DFT results

amorphous silicon lanthanum oxynitride (Si₀.₆₃La₀.₃₇O₀.₅₅₈N₀.₈₃₈) / r2SCAN+rVV10 (remark: a learned potential made the glass) / density 4.55 g/cm³
SrCaPd2Ga (P2), 2 + 2 superlattice / GAM (remark: doubtful: it includes the strain energy of another functional's geometry) / energy of formation -0.45 eV per atom
HfNi2Pd (P4/mmm) / r2SCAN meta-GGA (remark: metallic, and in good metals electrons carry most of the heat) / bulk over shear modulus 2.21 / longitudinal sound speed 5.09 km/s / transverse sound speed 2.71 km/s / mean sound speed 3.02 km/s / Debye temperature 376 K / minimum lattice thermal conductivity 1.0 W/(m K)
Egyptian blue (CaCuSi₄O₁₀) / r2SCAN and HSE06 / static permittivity 5.8
(112̄3)-oriented SiBI₇ surface (R3) / r2SCAN meta-GGA / surface energy 0.03 J/m²
Cs2NaSmCl6 (Fm-3m), at 6 GPa / DFT (PBEsol) / calculated band gap 0.00 eV [observed: Cs2NaSmCl6 (Fm-3m): optical gap 4.71 eV (nanostructure, UV-vis absorption)]
AuO (P2₁/c) / r2SCAN meta-GGA / bulk modulus 90 GPa
SiGe (75.5% Ge) (Fd3̄m), configurationally random alloy / r2SCAN meta-GGA / mean nearest neighbour distances (Si–Si) 2.37 Å / mean nearest neighbour distances (Si–Ge) 2.41 Å / mean nearest neighbour distances (Ge–Ge) 2.45 Å
Ca₂Al₂SiO₇ (P2₁) / r2SCAN meta-GGA / elastic constant (C44) 79.2 GPa / elastic constant (C55) 43.2 GPa / elastic constant (C66) 34.8 GPa / elastic constant (C15) -0.3 GPa / elastic constant (C25) 1.5 GPa / elastic constant (C35) -3.6 GPa
Y₄AuTe₂S (P2/m) / r2SCAN+rVV10 (remark: metallic, and in good metals electrons carry most of the heat) / bulk over shear modulus 1.98 / longitudinal sound speed 4.22 km/s / transverse sound speed 2.32 km/s / mean sound speed 2.58 km/s / Debye temperature 259 K / minimum lattice thermal conductivity 0.56 W/(m K)
Sc3Pd5In (P63/mcm) / r2SCAN meta-GGA / electrons per atom (filled shells, In 5p) 2.4 / band centre from the Fermi level (filled shells, In 5p) -3.34 eV
niobium-tin(100) with a tantalum(100) overlayer / r2SCAN+rVV10 / work of separation 4.11 J/m² / shortest distance across 2.63 Å / contact potential 0.15 eV
amorphous aluminum magnesium oxynitride (Al₀.₅₃Mg₀.₄₇O₁.₁₃₇N₀.₀₈₆) / r2SCAN+rVV10 (remark: a learned potential made the glass) / density 2.98 g/cm³
C₁₀H₁₁NOS (P1̄) / r2SCAN+rVV10 / quadrupole coupling size (N) 4.04 MHz / highest NQR line (N) 3.20 MHz / field gradient Vzz (S) 16.0 ×10²¹ V/m² / field gradient's asymmetry (S) 0.52 / quadrupole coupling size (S) 26.9 MHz / highest NQR line (S) 14.0 MHz
C8H10Br2MnN4O2 (C2/c) / r2SCAN+rVV10 shifted to the HSE06 gap / onset of direct absorption at 1 per μm 2.76 eV / calculated onset above band gap 0.01 eV / onset of direct absorption at 10 per μm 4.26 eV / direct absorption at 589 nm 0.00 per μm / efficiency of an ideal solar cell 0.5 μm thick by direct absorption 6.5 %
RbY(SO₄)₂ (P3̄) / r2SCAN meta-GGA / field gradient Vzz (Rb) 3.02 ×10²¹ V/m² / field gradient's asymmetry (Rb) 0.00 / quadrupole coupling size (Rb) 9.76 MHz / highest NQR line (Rb) 4.88 MHz / field gradient Vzz (Y) -3.08 ×10²¹ V/m² / field gradient's asymmetry (Y) 0.00
CoInTiSe₃ (P2₁/m) / r2SCAN meta-GGA / elastic constant (C46) 3.9 GPa
LiBaCoH₆ (P312) / r2SCAN shifted to the HSE06 gap / onset of direct absorption at 1 per μm 3.78 eV / calculated onset above band gap 0.45 eV / onset of direct absorption at 10 per μm 4.62 eV / direct absorption at 589 nm 0.00 per μm / efficiency of an ideal solar cell 0.5 μm thick by direct absorption 0.3 %
BaGe₄O₉ (P321), V_Ge, on the 6g position, fractional coordinates 0.15, 0.66, 0.59 / r2SCAN with HSE06 band edges / unpaired electrons (charge -3) 1 / unpaired electrons (charge -4) 0.00
Hf₂Ni₂Si₃ (Cmcm) / r2SCAN meta-GGA / plasma frequency 2.30 eV / rms Fermi velocity 2.77 ×10⁵ m/s / resistivity times mean free path 29.5 ×10⁻¹⁶ Ω m² / lowest plasma frequency 1.70 eV / highest plasma frequency 2.61 eV / resistivity times mean free path along best axis 23.0 ×10⁻¹⁶ Ω m²
Sr₂SnF₈ (C2/m), holes in the valence band / r2SCAN with spin–orbit coupling / highest power factor over relaxation time (300 K) 15 ×10¹⁰ W/(m K² s) / highest power factor over relaxation time (600 K) 17 ×10¹⁰ W/(m K² s) / highest power factor over relaxation time (900 K) 18 ×10¹⁰ W/(m K² s)
Ba₂CuHfS₅ (Cmc2₁) / r2SCAN+rVV10 / mean Bader charge (Ba) 1.47 e / mean Bader charge (Cu) 0.60 e / mean Bader charge (Hf) 2.26 e / mean Bader charge (S) -1.16 e
Ni₃Ir₈ (C2/m) / r2SCAN meta-GGA / sizes of spin moments (with spin-orbit coupling, Ni) 0.56 μB / sizes of spin moments (with spin-orbit coupling, Ir) 0.13 μB / net spin moment (with spin-orbit coupling) 2.57 μB per formula unit
Sr₂Al₂SiO₇ (P2₁) / r2SCAN meta-GGA / electrons per atom (filled shells, Al 3p) 0.7 / band centre from the valence band top (filled shells, Al 3p) -3.13 eV / electrons per atom (filled shells, Si 3p) 0.9 / band centre from the valence band top (filled shells, Si 3p) -4.24 eV / electrons per atom (filled shells, O 2p) 5.2 / band centre from the valence band top (filled shells, O 2p) -2.21 eV
lithium telluride (110)/copper indium diselenide (110) interface / r2SCAN+rVV10 with HSE06 band edges / valence offset (film less substrate) -0.53 eV / conduction offset (film less substrate) 1.65 eV
ZrCu2Hg (Fm-3m), on the lattice of ZrCu2Zn / DFT (PBEsol) (remark: without LO-TO splitting) / top optical phonon 238 cm⁻¹
BaTe3 (P-421m) / r2SCAN with spin–orbit coupling (remark: The undoped crystal's own electrons and holes change the coefficient by 10 μV/K or more up to 10¹⁹ per cm³ at 900 K, and the second set's often at heavier doping and lower temperature too. Those values hang on the gap, and on giving electrons and holes the same relaxation time. r2SCAN usually makes a gap too narrow. HSE06 gives these bands a gap of 1.38 eV) / undoped Seebeck coefficient (600 K) -306 μV/K / undoped Seebeck coefficient (900 K) -217 μV/K
Mg₈ZnN₆ (P6₃/mcm), Cu_Zn / r2SCAN, against HSE06's band edges / defect's donor level, below the conduction-band bottom 1.65 eV / defect's acceptor level, above the valence-band top 2.08 eV / defect's deepest level, from the nearer band edge 0.53 eV
K₃Na₂SnP₃ (Cmce), V_K, on the 16g position, fractional coordinates 0.17, 0.23, 0.82 / r2SCAN+rVV10 with HSE06 band edges (remark: further charges may be stable) / transition level above valence band (0/-1) 0.50 eV / transition level below conduction band (0/-1) 1.33 eV
Nb₂Pt (I4/mcm), external pressure of 3 GPa / r2SCAN+SOC / calculated band gap 0.00 eV [observed: Nb2Pt (P42/mnm) at ambient pressure: band gap 0 eV (a metal, no gap)]
(100)-oriented rock-salt TbN surface, TbN-terminated, with TbN beneath, from the bulk band edges / r2SCAN meta-GGA (remark: 4f levels left out) / surface electron affinity 3.06 eV
Sr₃Ir₂Ga₂ (Pbcm) / r2SCAN meta-GGA / states at Fermi level with spin-orbit coupling 0.41 per eV per atom